Formula & Symmetry & Case & expt. & Functional & Remark & Result \\
\hline
Yb(SeO$_{3}$)Cl & Pnma, No. 62 & - & - & r2SCAN & - & largest sphere-integrated spin magnetic moment 0.93 μB \\
FeB4 & Pnnm & dilute Cu solute & - & r2SCAN & it replaces B; with a chemical potential of 0.0 eV for the replaced atom & solution energy E$_{sol}$ (elemental solute reference) 1.65 eV \\
Sc$_{3}$IrRhGa & I4/mmm, No. 139 & at the lattice parameters of Sc$_{3}$IrRhSn & - & PBEsol & - & electronic density of states near the Fermi level (within about 0.4 eV) 0.520 states/eV per atom \\
In$_{2}$MoO$_{6}$ & P4$_{2}$/mnm, No. 136 & - & - & r2SCAN & - & G-modulus 74.3 GPa; elastic modulus (E) 197 GPa; Poisson's ratio σ 0.33; density 6.33 g/cm3; bulk modulus B 187 GPa; universal anisotropy index A^U 1.9 \\
C$_{13}$H$_{13}$ClCuN$_{2}$O$_{2}$ & P-1, No. 2 & - & - & r²SCAN+rVV10 & - & size of the Cl NMR quadrupolar coupling C$_{Q}$ 24.8 MHz; highest pure quadrupole resonance frequency of chlorine 12.5 MHz \\
Pmc2$_{1}$ InGaN$_{2}$(100) [wurtzite (11-20)]/Fd-3m MgAl$_{2}$O$_{4}$(100) stack & - & - & - & r²SCAN+rVV10 with HSE06 band edges & - & valence-band offset (InGaN$_{2}$ minus MgAl$_{2}$O$_{4}$) 2.37 eV; conduction-band offset (InGaN$_{2}$ minus MgAl$_{2}$O$_{4}$) -3.31 eV \\
Ra$_{2}$PtH$_{4}$ & I4/mmm, No. 139 & - & - & r2SCAN & - & E(VB) − E(VB−1) 0.17 eV \\
Co$_{3}$(PO$_{4}$)$_{2}$·H$_{2}$O & P2$_{1}$/c, No. 14 & - & - & r²SCAN+U & - & electron DOS mass m$_{de}$ 13 mₑ; effective density of states in the conduction band at 300 K 1.1e+21 cm^-3; energy of the next same-spin conduction band above the lowest conduction band 0.10 eV; effective mass (holes) 27 mₑ; m*$_{DOS}$,h 12 mₑ; effective density of states for holes at T = 300 K 9.9e+20 cm^-3 \\
AgSe6Br2 & P-1 & (111) surface & - & r2SCAN & - & VBM depth below vacuum 5.79 eV \\
BaPtH6 & R-3m & - & - & r2SCAN & - & E(VB) − E(VB−1) 0.00 eV \\
Ni5Rh2Zn & Fmmm & - & - & r2SCAN & - & bare Drude plasma energy 5.26 eV; minimum principal-axis bare plasma energy ħω_p,min 5.04 eV; quasi-static Q$_{LSPR}$ (−ε$_{1}$/ε$_{2}$) at 633 nm 0.66; percentage of solar radiation absorbed by an opaque slab 28 %; VLT (10 nm film) 19 %; spectral width of the hyperbolic regime 0.00 eV \\
In$_{0.25}$Al$_{0.3125}$Ga$_{0.4375}$N/Al$_{x}$Ga$_{1-x}$N (x = 0.125) heterojunction, (0001) orientation, at the in-plane lattice constant of GaN & - & - & - & HSE06 + SOC & this method failed a lab check: barrier for holes & valence-band offset (In$_{0.25}$Al$_{0.3125}$Ga$_{0.4375}$N minus Al$_{0.125}$Ga$_{0.875}$N) 0.100 eV \\
KAgCo2Cl6 & C2/c & - & - & r²SCAN+U+rVV10 & - & minimum Co–Cl interatomic distance 2.24 Å; minimum Ag–Cl interatomic distance 2.69 Å; minimum K–Cl interatomic distance 3.11 Å \\
Mn₂CeTl₃Se₆ & C2/m, #12 & - & - & r²SCAN+rVV10 & - & V/N 25.7 Å³ per atom \\
CdZn$_{4}$S$_{5}$ & I-4, No. 82 & - & CdZn4S5 (alloy, F-43m): band gap = 3.25 eV (film, 190 nm, optical absorption) & r2SCAN & - & theoretical energy gap 2.38 eV \\
Ga2UBr6 & P21/c & - & - & r²SCAN+U & - & magnetic moment per atom 0.22 μB/atom \\